Computed values

Formula; Space group; System; Theory; Remark; Result; expt.
cubic Sn₂TlRbO₃; P2₁3; -; r²SCAN; -; "density 5.85 g/cm³; energy above competing phases 68 meV/atom; cohesive energy 3.85 eV/atom"; -
trigonal Ti₂MoSSe₅; P3m1; -; r2SCAN+rVV10; -; "density 5.445 g/cm³; mean distance to the nearest neighbour 2.518 Å; lattice constant a 3.452 Å; lattice constant c 18.28 Å; mean distance from the Mo site to its 6 nearest neighbours 2.563 Å"; -
triclinic Sn₈MnBa₁₅Te₂₄; P1; -; HSEsol; -; "density 5.37 g/cm³; energy above competing phases 70 meV/atom"; -
amorphous Si–La–O (25.2 at.% Si, 9.8 at.% La and 65 at.% O); -; -; r2SCAN+rVV10; a learned potential made the glass; "density 3.576 g/cm³; Young's modulus 66.174 GPa; mean coordination of the cations 4.770; mean bond length 1.968 Å; formation energy -3.208 eV/atom"; -
rhombohedral TlGe₃SbTe₅; R3m; -; r2SCAN+rVV10; -; "density 6.67 g/cm³; energy above competing phases 26 meV/atom; cohesive energy 3.08 eV/atom"; -
amorphous GeSiSe (atomic ratio Ge:Si:Se = 44:26:30); -; -; r2SCAN+rVV10; a learned potential made the glass; "density 4.321 g/cm³; Young's modulus 60.920 GPa; mean coordination 3.393; mean bond length 2.419 Å; formation energy -0.016 eV/atom"; -
rhombohedral Ti₆Ga₅O₁₆; R3̄m; -; r²SCAN; -; "density 4.43 g/cm³; energy above competing phases 97 meV/atom; cohesive energy 5.89 eV/atom; states at Fermi level 0.16 per eV per atom"; -
double perovskite NbScBa₂O₆; -; -; HSE06; -; "density 6.096 g/cm³; mean distance to the nearest neighbour 2.185 Å; lattice constant a 8.213 Å; mean distance from the Ba site to its 3 nearest neighbours 2.904 Å"; a = 8.234 Å (X-ray powder diffraction)
tetragonal CuPt₃; I4/mmm; -; r²SCAN; -; "density 18.64 g/cm³; mean distance to the nearest neighbour 2.734 Å; lattice constant a 3.868 Å; lattice constant c 7.729 Å; shortest distance from Pt to another atom 2.734 Å"; -
amorphous Si–Al–Sr–Li–O (23.7 at.% Si, 5.6 at.% Al, 4.5 at.% Sr, 3.8 at.% Li and 62.3 at.% O); -; -; r2SCAN+rVV10; a learned potential made the glass; density 2.60 g/cm³; -
trigonal Nb₃NiBiPb₃O₁₃; P3₁; -; r²SCAN; -; "density 7.68 g/cm³; energy above competing phases 17 meV/atom; cohesive energy 5.54 eV/atom"; -
rhombohedral TiAl₂S₄; R3m; -; r2SCAN+rVV10; -; "density 3.02 g/cm³; energy above competing phases 62 meV/atom; cohesive energy 4.85 eV/atom; states at Fermi level 0.18 per eV per atom"; -
tetragonal PaNdC₂; I4₁/amd; -; HSE06; -; "density 9.43 g/cm³; energy above competing phases 62 meV/atom"; -
zinc-blende ZnSe; F-43m; -; r2SCAN+rVV10; -; "density 5.34 g/cm³; energy above competing phases -494 meV/atom; cohesive energy 3.02 eV/atom"; density = 5.27 g/cm³ (zincblende), cohesive energy = 2.58 eV per atom (bulk 3D crystal)
cubic IrGaV₆; F4₁32; SL with (m, n) = (2, 2); PBEsol; -; "density 8.960 g/cm³; mean distance to the nearest neighbour 2.430 Å; lattice constant a 9.441 Å; mean distance from Ir to its 12 nearest neighbours 2.642 Å; mean distance from Ga to its 12 nearest neighbours 2.636 Å"; -
rhombohedral Ga₂₄CdP₂₄S; R3m; spin-unpolarized; r2SCANh; -; density 4.17 g/cm³; -
tetragonal In₃Mg₂Y; P4/mmm; -; r²SCAN; -; "density 5.67 g/cm³; energy above competing phases 26 meV/atom; cohesive energy 2.82 eV/atom; states at Fermi level 0.32 per eV per atom"; -
triclinic V₄Li₂O₁₁; P1̄; -; r2SCAN+U+rVV10; -; "density 2.49 g/cm³; energy above competing phases 50 meV/atom"; -
LuBiTe3; R-3m; -; r2SCAN+rVV10; -; "density 7.46 g/cm³; energy above competing phases 39 meV/atom; cohesive energy 3.80 eV/atom"; -
monoclinic V₂OS₃; C2/m; -; r2SCAN+rVV10; -; "density 3.35 g/cm³; energy above competing phases 98 meV/atom; cohesive energy 5.03 eV/atom; states at Fermi level 0.18 per eV per atom"; -
monoclinic thorium tritelluride; P2₁/m; -; vdW-DF-cx; -; "density 7.46 g/cm³; energy above competing phases 16 meV/atom"; density = 7.44 g/cm³ (ZrSe3 type, monoclinic, X-ray density, X-ray diffraction)
amorphous Hf–Sr–Al–O–N (29.3 at.% Hf, 7.4 at.% Sr, 2.3 at.% Al, 43.9 at.% O and 17.1 at.% N); -; -; r2SCAN+rVV10; a learned potential made the glass; density 8.25 g/cm³; -
rhombohedral AlAu₆Mg₈; R3̄; -; r²SCAN; -; "density 7.94 g/cm³; energy above competing phases 13 meV/atom; cohesive energy 3.06 eV/atom; states at Fermi level 0.35 per eV per atom"; -
spinel ZnGa2O4; Fd-3m; no spin; r²SCAN; -; "density 6.18 g/cm³; cohesive energy 4.66 eV/atom"; ZnGa2O4 (Fd-3m): density = 6.1544 g/cm³
amorphous Zr–Hf–Al–Ta–O (14 at.% Zr, 8 at.% Hf, 6 at.% Al, 5.4 at.% Ta and 66.6 at.% O); -; -; r2SCAN+rVV10; a learned potential made the glass; "density 6.678 g/cm³; Young's modulus 139.655 GPa; mean coordination of the cations 6.155; mean bond length 2.064 Å; formation energy -3.493 eV/atom"; -
amorphous Si–Y–La–O–N (17.9 at.% Si, 17.1 at.% Y, 5.7 at.% La, 38 at.% O and 21.4 at.% N); -; -; a learned potential; -; "density 4.505 g/cm³; number density 72.934 atoms/nm³; mean coordination of the cations 5.485"; -
amorphous As38Ge13Se49; -; -; r2SCAN+rVV10; a learned potential made the glass; "density 4.417 g/cm³; Young's modulus 17.278 GPa; mean coordination 2.643; mean bond length 2.428 Å; formation energy -0.065 eV/atom"; -
PtGa26As27; F-43m; -; r²SCAN; -; "density 5.45 g/cm³; energy above competing phases 39 meV/atom; cohesive energy 3.33 eV/atom; states at Fermi level 0.12 per eV per atom"; -
tetragonal ordered Mg₀.₅Zn₀.₅Sb; P4₂/mmc; -; r2SCAN+rVV10; -; "density 4.31 g/cm³; energy above competing phases 201 meV/atom; cohesive energy 2.31 eV/atom; states at Fermi level 0.10 per eV per atom"; -
niobium trisulfide-I; -; -; r2SCAN+rVV10; -; "density 4.09 g/cm³; energy above competing phases 21 meV/atom; cohesive energy 4.95 eV/atom"; density = 4.143 g/cm³ (distorted ZrSe3 type)
hexagonal AlPdGd; -; -; r²SCAN; -; "density 7.97 g/cm³; energy above competing phases 11 meV/atom; cohesive energy 4.76 eV/atom; states at Fermi level 0.55 per eV per atom"; -
amorphous Hf–Zr–Sc–Ti–O (19.5 at.% Hf, 6.5 at.% Zr, 5.5 at.% Sc, 2.7 at.% Ti and 65.8 at.% O); -; -; r2SCAN+rVV10; a learned potential made the glass; "density 7.521 g/cm³; Young's modulus 144.272 GPa; mean coordination of the cations 6.377; mean bond length 2.104 Å; formation energy -3.692 eV/atom"; -